Within DFT-r2SCAN, orthorhombic PbSi3 in Fmm2 is found to have a lowest zone-center optical phonon frequency (negative if imaginary) of 85.28 cm^-1, a mean coefficient of linear thermal expansion at T = 300 K of 3.774 ppm/°C, a Grüneisen γ(300 K) of 0.508, a CP(T = 300 K) of 86.64 J/(mol K) and an entropy S at T = 298.15 K of 115.64 J/(mol K). Within DFT-PBEsol, orthorhombic Hf3ZrCN3 in Pmmm is found to have a lowest zone-center optical phonon frequency (negative if imaginary) of 122.3 cm^-1, a mean coefficient of linear thermal expansion at T = 300 K of 5.843 ppm/°C, a Grüneisen γ(300 K) of 1.748, a CP(T = 300 K) of 157.76 J/(mol K) and an entropy S at T = 298.15 K of 163.60 J/(mol K). Within DFT-PBEsol, tetragonal CuIn3As2Se2 in P-4m2 is found to have a lowest zone-center optical phonon frequency (negative if imaginary) of 40.85 cm^-1, a mean coefficient of linear thermal expansion at T = 300 K of 6.488 ppm/°C, a Grüneisen γ(300 K) of 0.750, a CP(T = 300 K) of 191.68 J/(mol K) and an entropy S at T = 298.15 K of 316.96 J/(mol K). B33 ZrPd was studied in DFT-PBEsol, where its lowest zone-center optical phonon frequency (negative if imaginary) equals 106.2 cm^-1, its mean coefficient of linear thermal expansion at T = 300 K equals 7.679 ppm/°C, its Grüneisen γ(300 K) equals 1.508, its CP(T = 300 K) equals 49.72 J/(mol K) and its entropy S at T = 298.15 K equals 78.08 J/(mol K). Within PET-OMAD-S (machine-learned potential), hexagonal ordered Hf0.5Zr0.5B2 in P6/mmm is found to have a lowest zone-center optical phonon frequency (negative if imaginary) of 175.8 cm^-1, a mean coefficient of linear thermal expansion at T = 300 K of 5.172 ppm/°C, an α⊥c(300 K) of 3.275 ppm/°C, a linear thermal expansion coefficient parallel to the c axis at 300 K of 8.966 ppm/°C, a Grüneisen γ(300 K) of 1.228 and a CP(T = 300 K) of 50.34 J/(mol K). Within PET-OMAD-S (machine-learned potential), AgInTe2 in R-3m is found to have a lowest zone-center optical phonon frequency (negative if imaginary) of 54.89 cm^-1, a mean coefficient of linear thermal expansion at T = 300 K of 21.18 ppm/°C, a Grüneisen γ(300 K) of 2.247, a CP(T = 300 K) of 102.56 J/(mol K) and an entropy S at T = 298.15 K of 201.04 J/(mol K). Experimentally, AgInTe2 (chalcopyrite, I-42d) has a linear thermal expansion coefficient of 4.3 10⁻⁶/K (polycrystal). PbHfO3 in P21/m was studied in PET-OMAD-S (machine-learned potential), where its lowest zone-center optical phonon frequency (negative if imaginary) equals 55.21 cm^-1, its mean coefficient of linear thermal expansion at T = 300 K equals 9.062 ppm/°C, its Grüneisen γ(300 K) equals 0.922, its CP(T = 300 K) equals 102.65 J/(mol K) and its entropy S at T = 298.15 K equals 124.30 J/(mol K). Within DFT-PBEsol, tetragonal ordered AlP0.6Sb0.4 in I-4m2 is found to have a lowest zone-center optical phonon frequency (negative if imaginary) of 54.20 cm^-1, a mean coefficient of linear thermal expansion at T = 300 K of 2.673 ppm/°C, a Grüneisen γ(300 K) of 0.373, a CP(T = 300 K) of 43.36 J/(mol K) and an entropy S at T = 298.15 K of 54.12 J/(mol K). orthorhombic Al2S3 in Imm2 was studied in DFT-r2SCAN, where its lowest zone-center optical phonon frequency (negative if imaginary) equals 99.94 cm^-1, its mean coefficient of linear thermal expansion at T = 300 K equals 7.631 ppm/°C, its Grüneisen γ(300 K) equals 0.501, its CP(T = 300 K) equals 104.30 J/(mol K) and its entropy S at T = 298.15 K equals 116.25 J/(mol K). In experiments on Al2S3 (P61), the heat capacity is 105.1 J/(mol K) (single crystal, 298 K) and the standard entropy is 116.9 J/(mol K) (298.15 K, evaluated compilation). cubic Li2AgSn in F-43m was studied in DFT-PBEsol, where its lowest zone-center optical phonon frequency (negative if imaginary) equals 127.4 cm^-1, its mean coefficient of linear thermal expansion at T = 300 K equals 21.78 ppm/°C, its Grüneisen γ(300 K) equals 1.591, its CP(T = 300 K) equals 94.60 J/(mol K) and its entropy S at T = 298.15 K equals 130.88 J/(mol K). Within DFT-PBEsol, cubic Cu6In2N in Fm-3m is found to have a lowest zone-center optical phonon frequency (negative if imaginary) of 55.17 cm^-1, a mean coefficient of linear thermal expansion at T = 300 K of 17.18 ppm/°C, a Grüneisen γ(300 K) of 2.247, a CP(T = 300 K) of 222.48 J/(mol K) and an entropy S at T = 298.15 K of 347.22 J/(mol K). Within DFT-r2SCAN, monoclinic SnGe2SiO8 in C2/m is found to have a lowest zone-center optical phonon frequency (negative if imaginary) of 167.4 cm^-1, a mean coefficient of linear thermal expansion at T = 300 K of 4.907 ppm/°C, a Grüneisen γ(300 K) of 1.228, a CP(T = 300 K) of 200.6 J/(mol K) and an entropy S at T = 298.15 K of 156.5 J/(mol K). Within PET-OMAD-S (machine-learned potential), rhombohedral ordered LaSb0.5As0.5 in R-3m is found to have a lowest zone-center optical phonon frequency (negative if imaginary) of 97.88 cm^-1, a mean coefficient of linear thermal expansion at T = 300 K of 17.64 ppm/°C, a Grüneisen γ(300 K) of 2.625, a CP(T = 300 K) of 50.88 J/(mol K) and an entropy S at T = 298.15 K of 89.10 J/(mol K). rhombohedral ZrNiSi4 in R-3m was studied in DFT-r2SCAN, where its lowest zone-center optical phonon frequency (negative if imaginary) equals 126.8 cm^-1, its mean coefficient of linear thermal expansion at T = 300 K equals 8.521 ppm/°C, its α⊥c(300 K) equals 7.951 ppm/°C, its linear thermal expansion coefficient parallel to the c axis at 300 K equals 9.659 ppm/°C, its Grüneisen γ(300 K) equals 1.546 and its CP(T = 300 K) equals 131.04 J/(mol K). hexagonal NaNbS2 in P63/mmc was studied in DFT-PBEsol, where its lowest zone-center optical phonon frequency (negative if imaginary) equals 52.88 cm^-1, its mean coefficient of linear thermal expansion at T = 300 K equals 11.20 ppm/°C, its α⊥c(300 K) equals 8.172 ppm/°C, its linear thermal expansion coefficient parallel to the c axis at 300 K equals 17.27 ppm/°C, its Grüneisen γ(300 K) equals 1.331 and its CP(T = 300 K) equals 88.84 J/(mol K). Within DFT (LDA), rhombohedral Ca2PI in R-3m is found to have a lowest zone-center optical phonon frequency (negative if imaginary) of 78.46 cm^-1, a mean coefficient of linear thermal expansion at T = 300 K of 16.89 ppm/°C, an α⊥c(300 K) of 14.60 ppm/°C, a linear thermal expansion coefficient parallel to the c axis at 300 K of 21.45 ppm/°C, a Grüneisen γ(300 K) of 1.451 and a CP(T = 300 K) of 95.88 J/(mol K).